Crystal  Symmetry  Case  Theory  Remark  Result  measured
tetragonal ordered W₀.₆₂₅Mo₀.₃₇₅  P4/mmm, tetragonal  -  r2SCAN  metallic, and in good metals electrons carry most of the heat  electron thermal conductivity k_e at 300 K (WF law) 130 W/(m K); bulk modulus divided by modulus of rigidity 2.03; longitudinal acoustic velocity 5.63 km s⁻¹; transverse speed of sound 3.07 km s⁻¹; Debye sound velocity v_D 3.43 km s⁻¹; Debye characteristic temperature 407 K; glass limit of κ_lat 1.0 W/(m K)  -
hexagonal ErV₆Sn₆  P6/mmm, hexagonal  -  r2SCAN  -  atomic volume 18.3 Å³/atom  -
rhombohedral ZnInAsSe  R3m, rhombohedral  300 K  r2SCAN+rVV10  -  lattice thermal conductivity along the a axis within a single 100 nm grain 5.3 W/(m K); intragrain lattice thermal conductivity along b for a grain size of 100 nm 5.3 W/(m K); grain-interior phonon thermal conductivity parallel to c at 100 nm grain size 4.2 W/(m K)  -
monoclinic KEu(CO₃)₂  C2/c, monoclinic  -  r2SCAN  -  b-axis hole effective mass 1.4 m_e; effective mass of holes at 9° to the bc-plane normal 2.3 m_e; hole mass 9° off the c-axis 16 m_e  -
monoclinic Ba₂Mg(OH)₆  P2₁/c, monoclinic  -  r2SCAN  -  atomic volume 10.4 Å³/atom  -
Lu3B5O12  Pmna  O vacancy, site 4h at 0 0.24 0.07  r2SCAN with HSE06 band edges  further charges may be stable  emission bandwidth at 300 K for hole capture by a center of charge 0 0.91 eV  -
YInS2  R3m  -  r2SCAN + spin-orbit coupling  -  n_i(600 K) 1.2e+15 per cm³; n_i(900 K) 9.9e+16 per cm³  -
tetragonal Y₅CuIn₄  P4/mmm, tetragonal  -  PET-OMat-S (machine-learned potential)  -  atomic volume 25.5 Å³/atom  -
orthorhombic Ca₄CuAl₃  Pmm2, orthorhombic  -  r2SCAN  -  lightness in the CIE L*a*b* color space 81; a* 3; b* coordinate in CIELAB colour space 0.00; C* value in CIELAB color space 3  -
tetragonal Rb₂MgSiTe₄  I4̄2m, tetragonal  -  MACE-MPA-0 (machine-learned potential)  -  lowest q = 0 optical phonon frequency ν_opt (minus sign if imaginary) 15.44 cm^-1  -
trigonal YBiRuO₆  P3̄1c, trigonal  -  r2SCAN  -  Curie temperature 188 K; T_MF 221 K; paramagnetic Curie–Weiss temperature 221 K; bandwidth of the spin-wave dispersion 76 meV  -
C8H3Cl2CuNO4  P21/c  -  HSE06  -  largest sphere-integrated Cu moment magnitude 0.78 Bohr magnetons  -
monoclinic RbPBr₆  C2/m, monoclinic  +3% biaxial strain in (001), no Poisson relaxation  r2SCAN  -  lowest q = 0 optical phonon frequency ν_opt (minus sign if imaginary) 23.19 cm^-1  -
cubic ZrNb₂Ir  F4̄3m, cubic  -  r2SCAN  -  atomic volume 17.5 Å³/atom  -
Sc2Fe3Al  P63/mmc  (11-22) surface  r2SCAN  -  work function φ 3.73 eV  -
trigonal LiCaBiCl₆  P3̄1c, trigonal  -  r2SCAN+rVV10  -  distance to the convex hull 32 meV per atom; cohesive energy per atom 3.51 eV/atom; theoretical density 3.36 g/cm^3; energy of formation including the spin-orbit interaction -1.873 eV/atom  -
CsCl-type cobalt aluminide  -  -  vdW-DF2  -  formation energy -0.59 eV/atom  formation enthalpy = -110 kJ/mol (thermochemical measurement)
orthorhombic Fe₂Co  Cmcm, orthorhombic  -  r2SCAN  -  stiffness matrix element C11 296 GPa; stiffness matrix element C12 138 GPa; stiffness matrix element C13 154 GPa; stiffness matrix element C22 336 GPa; stiffness matrix element C23 76.8 GPa; stiffness matrix element C33 377 GPa  -
monoclinic ordered Ta₀.₅Nb₀.₅As₀.₅P₀.₅  Pc, monoclinic  -  PET-OMAD-S (machine-learned potential)  without LO-TO splitting  maximum zone-center phonon frequency (no LO-TO splitting) 366 cm^-1  -
orthorhombic V₆B₃C  Amm2, orthorhombic  -  r2SCAN  -  DOS within ~0.2 eV of E_F 0.295 states/eV per atom  -
monoclinic KNa₃RuO₅  C2/m, monoclinic  -  r2SCAN shifted to the HSE06 gap  -  calculated onset–gap separation (E_onset − E_gap) 0.04 eV; energy at which direct absorption first reaches 10 per micrometre 2.78 eV; direct absorption coefficient at 589 nm 0.00 per μm; theoretical maximum power conversion efficiency of a 0.5 μm thick solar cell from direct absorption 8.5 %  -
rhombohedral chromium silicon telluride (CrSiTe₃)  R3̄, rhombohedral  (0001)-oriented surface, terminated by 3 Te over Si, from the bulk band edges  HSE06  -  E_vac − E_CBM 4.51 eV  -
tetragonal ordered Cs₁.₅Rb₀.₅PdH₄  P4̄, tetragonal  -  r2SCAN  -  calculated band gap 3.22 eV  -
skutterudite cobalt triphosphide  -  -  MS2  -  atomic volume 14.3 Å³/atom  volume = 14.33 Å³/atom (diffraction)
orthorhombic LiTiO₂  Pmmn, orthorhombic  -  r2SCAN  -  formation energy -2.83 eV/atom  -
triclinic ZnInGaTeSe₃  P1, triclinic  -  r2SCAN+rVV10 and r2SCAN  signs depend on the cell's orientation  piezoelectric stress constant (e31) 0.04 C/m²; piezoelectric stress constant (e32) -0.05 C/m²; piezoelectric stress constant (e33) 0.00 C/m²; piezoelectric stress constant (e34) 0.02 C/m²; piezoelectric stress constant (e35) 0.03 C/m²; piezoelectric stress constant (e36) -0.18 C/m²  -
orthorhombic ordered Cs₀.₅Rb₁.₅Se  Pmc2₁, orthorhombic  300 K  r2SCAN+rVV10  -  cubic anharmonicity of the forces at classical thermal amplitudes as a percentage of the harmonic term 27; 4ph percentage of the scattering rate of heat-carrying modes 17; tunnelling contribution as a percentage of thermal conductivity 31  -
triclinic AuNp(PO₄)₂  P1̄, triclinic  -  r2SCAN+U  -  modulus of the Np atomic spin moment with SO coupling 1.78 Bohr magnetons; net μ_spin (SOC) 1.88 μB per formula unit  -
monoclinic V₃Co₇  C2/m, monoclinic  -0.5% (100) biaxial strain  PBEsol  -  calculated band gap 0.00 eV  -
tetragonal Sr₅B₄TeO₁₄  P4/mnc, tetragonal  -  r2SCAN  -  EFG V_zz (B) 2.68 ×10²¹ V/m²; boron electric field gradient (EFG) asymmetry parameter 0.58; magnitude of e²qQ/h at the B site 2.63 MHz; highest B NQR frequency 1.39 MHz; EFG V_zz (Te) -26.8 ×10²¹ V/m²; tellurium electric field gradient (EFG) asymmetry parameter 0.00  -
TiPt2  Immm  (001) surface  r2SCAN  -  specific surface energy 2.09 J m-2  -
trigonal Co₇PtNi₂  P3m1, trigonal  -  MACE-MPA-0 (machine-learned potential)  -  lowest q = 0 optical phonon frequency ν_opt (minus sign if imaginary) 39.67 cm^-1  -